First-principles data

r2SCAN gives MoCrMn (space group Imma) an atomic volume of 13 Å³ per atom.
r2SCAN predicts that V4B3N (space group Cmcm) has an atomic volume of 9 Å³ per atom.
r2SCAN predicts that SrLa2HfO6 (space group R3) has an atomic volume of 16 Å³ per atom.
PBEsol gives Sc5As4S (space group Immm) an atomic volume of 19 Å³ per atom.
mBEEF gives TeO2Br2 (space group P4/mmm) an atomic volume of 24 Å³ per atom.
PET-OMat-S+D3(BJ) (machine-learned potential) gives CaMgTi4O10 (space group Amm2) (+0.5% axial strain in the [001] direction) an atomic volume of 14 Å³ per atom.
HSE06 predicts that Nb3Fe3Ni3InGa2 (space group Imm2) has an atomic volume of 14 Å³ per atom.
PET-OMat-S+D3(BJ) (machine-learned potential) gives solid hydrogen peroxide (HO) (space group P41212) (+2.4% biaxial strain in the (110) plane) an atomic volume of 8 Å³ per atom. As measured, unstrained HO (P41212) has a volume of 8.24 Å³/atom (diffraction).
HSE03 predicts that silver gallium telluride (space group R3m) has an atomic volume of 32 Å³ per atom. Experiment gives AgGaTe2 (I-42d) a volume of 29.51 Å³/atom (diffraction).
PET-OMat-S (machine-learned potential) predicts that Li4CuSi (space group P4/mmm) has an atomic volume of 19 Å³ per atom.
PBEsol predicts that Mn2CoGe (space group P4/mmm) (under biaxial strain of -1.5% in the (001) plane) has an atomic volume of 11 Å³ per atom.
PET-OMat-S (machine-learned potential) gives Ti2Ta2CoAl7 (space group Imm2) (under biaxial strain of -1.5% in the (001) plane) an atomic volume of 15 Å³ per atom.